Computed values

When Fr2KBr3 (P-3m1) is calculated with r2SCAN+rVV10, the CBM effective mass is 0.36 m_0.
We ran DFT (r2SCAN) on SrPtTeO6 (P312, trigonal) and found that its CBM effective mass is 2.90 m_0.
When Hf2CSn (R3m) is calculated with vdW-DF3-opt1, the volume per atom is 17.1 Å^3/atom.
We ran r2SCAN+rVV10 on ordered AgI0.5Br0.25Cl0.25 (I-42m, tetragonal) and found that its hull distance is 51 meV atom⁻¹, its E_coh per atom is 2.66 eV/atom, its volumetric mass density is 5.92 g/cm3 and its ΔHf (incl. SOC) is -0.351 eV/atom.
When monolayer PbI2 on W(110) is calculated with r2SCAN+rVV10 (remark: the sheet didn't stay whole), the unrelaxed work of separation W_sep is 2.364 J/m^2, the interface distance d is 2.401 Å, the work function Φ of the contact is 4.907 eV and the vacuum level with the sheet relative to that without it is -0.268 eV.
We ran r2SCAN+rVV10 shifted to the HSE06 gap on AsPO4 (P21/m, monoclinic) and found that its threshold energy for direct absorption of 1 per micrometer is 6.28 eV, its calculated absorption edge offset above Eg is 0.15 eV, its threshold energy for direct absorption of 10 per micrometer is 6.53 eV, its linear absorption coefficient (direct transitions, 589 nm) is 0.00 per μm and its theoretical maximum power conversion efficiency of a 0.5 μm thick solar cell from direct absorption is 0.0 %.
When Ni3Se4O10Cl2 (C2/m, monoclinic) is calculated with r2SCAN+U, the opposite-spin valence band edge below the VBM is 0.16 eV and the energy of the other spin channel's band edge above the conduction band minimum is 0.09 eV.
We ran r2SCAN+rVV10 on C12H8P8 (P-1, triclinic) and found that its occupation n_2p per C atom is 3.1, its centre of gravity of the occupied C 2p states with respect to the top of the valence band is -5.43 eV, its occupation n_1s per H atom is 0.7, its centre of gravity of the occupied H 1s states with respect to the top of the valence band is -6.10 eV, its occupation n_3p per P atom is 3.3 and its centre of gravity of the occupied P 3p states with respect to the top of the valence band is -3.12 eV.
We ran r2SCAN+rVV10 on amorphous Si91Ba9 oxide (remark: a learned potential made the glass) and found that its amorphous limit of thermal conductivity (Cahill–Pohl) at 300 K is 0.94 W/m-K, its high-temperature k_min from the Cahill model is 1.0 W/m-K, its P-wave velocity VP is 5.21 km s⁻¹ and its transverse acoustic velocity is 3.09 km s⁻¹.
We ran RS-DDH on Cs2Cd2SSe2 (C2/m, monoclinic) (on the lattice of Rb2Cd2SSe2) and found that its calculated minimum direct band gap is 2.974 eV.
We ran DFT (r2SCAN) on ordered Ni3In0.5Al0.5 (P4/mmm, tetragonal) and found that its C11 is 250 GPa, its C12 is 154 GPa, its C13 is 156 GPa, its C33 is 243 GPa, its C44 is 123 GPa and its C66 is 128 GPa.
When the (011) surface of MnP-type IrSi (Pnma) is calculated with DFT (r2SCAN), the surface energy is 1.67 J/m^2.
When YHfZn4 (Pmmm, orthorhombic) is calculated with DFT (r2SCAN), the elastic shear modulus is 59.1 GPa, the E-modulus is 147 GPa, the Poisson's ratio (μ) is 0.24, the volumetric mass density is 8.13 g/cm3, the bulk modulus of elasticity is 93.5 GPa and the universal anisotropy index A^U is 0.43.
When TiPd6Cu5 (Cmmm, orthorhombic) is calculated with DFT (r2SCAN), the ε2^inter(0.5 eV) is 62, the ε2^inter(0.75 eV) is 40, the ε2^inter(1 eV) is 31, the ε2^inter(1.25 eV) is 42, the ε2^inter(1.5 eV) is 41 and the ε2^inter(2 eV) is 30.
When BaScCo4P4 (P4/mmm, tetragonal) is calculated with DFT (r2SCAN), the DOS(EF) is 0.45 per eV per atom.
We ran r2SCAN+rVV10 on a-GeSbTe (atomic ratio Ge:Sb:Te = 32:33:35) (remark: a learned potential made the glass) and found that its specific mass is 5.73 g/cm3.
We ran r2SCAN with HSE06 band edges on a Li(Mg) center in Mg2Pt3O8 (C2/m, monoclinic) (remark: further charges may be stable) and found that its unpaired electron count at charge 0 is 1 and its unpaired electron count at charge -1 is 0.00.
We ran DFT (r2SCAN) on Gd3NbO7 (Pnma, orthorhombic) (at 300 K) and found that its median MFP of heat-carrying phonons is 12 nm, its thermal-conductivity-weighted median phonon group velocity is 2.5 km s⁻¹ and its median lifetime of heat-carrying phonons is 5.6 ps.
We ran DFT (r2SCAN) on Rb2NaTiOF5 (I4mm, tetragonal) and found that its calculated band gap is 4.55 eV.
When Nb2Cu (Fmmm, orthorhombic) is calculated with DFT (r2SCAN), the volume per atom is 15.9 Å^3/atom.
We ran DFT (r2SCAN) on Mn3Pd12Pt (P4/mmm, tetragonal) and found that its C11 is 219 GPa, its C12 is 150 GPa, its C13 is 148 GPa, its C33 is 220 GPa, its C44 is 85.6 GPa and its C66 is 91.4 GPa.
When YAg5Zn2 (Immm, orthorhombic) is calculated with DFT (r2SCAN), the C11 is 83.7 GPa, the C12 is 84.4 GPa, the C13 is 80.9 GPa, the C22 is 138 GPa, the C23 is 66.5 GPa and the C33 is 125 GPa.
As measured, Sr5Nb5O16 (Pmn21) has a volume of 14.15 Å³/atom (diffraction). When Sr5Nb5O16 (Pmn21, orthorhombic) is calculated with DFT (r2SCAN), the volume per atom is 14.3 Å^3/atom.
When FeRuO4 (P21/c) (at 300 K) is calculated with r2SCAN+U, the a-axis lattice thermal conductivity of a single 100 nm grain is 9.3 W/m-K, the b-axis lattice thermal conductivity of a single 100 nm grain is 9.4 W/m-K and the phonon thermal conductivity in the c direction inside one 100 nm grain is 10 W/m-K.